At the r²SCAN level, AgBSe2 [Cc] shows a K_0 of 26 GPa.

According to PET-OMat-S (machine-learned potential), NaZnBi [No. 186] has a K_0 of 32 GPa.

According to r2SCAN+rVV10, Ba2CaSn2Sb4 [No. 12] has a K_0 of 29 GPa.

According to r²SCAN, MgAl2O4 [No. 74] has a K_0 of 203 GPa. As measured, MgAl2O4 (spinel, Fd-3m) has a bulk modulus of 192 GPa (single crystal, 300 K, high-pressure single-crystal X-ray diffraction).

According to r2SCAN+U, Mn7(HPO4)4(PO4)2 [No. 2] has a K_0 of 96 GPa.

At the r2SCAN+rVV10 level, Mg2ZnP2 [P3m1] shows a K_0 of 73 GPa.

According to PET-OMAD-S (machine-learned potential), Ir5Cu [No. 123] has a K_0 of 306 GPa.

At the r²SCAN level, BaCaAl4O8 [No. 162] shows a K_0 of 113 GPa.